With DFT-r2SCAN, we obtain for Ni2 Sc3 Si3 [Cmcm] a V/N of 15.6 Å³/atom. As measured, Ni2 Sc3 Si3 (Cmcm) has a volume of 15.80 Å³/atom (diffraction).
With r2SCAN+SOC, we obtain for F7 Na2 Nb1 [C2/c] a SOC-induced valence-band spin splitting of 0.00 meV, a valence-band spin-splitting coefficient α of 0.00 eV Å, a spin-orbit-induced spin splitting in the conduction band of 0.00 meV and a CB spin-splitting coefficient α of 0.00 eV Å.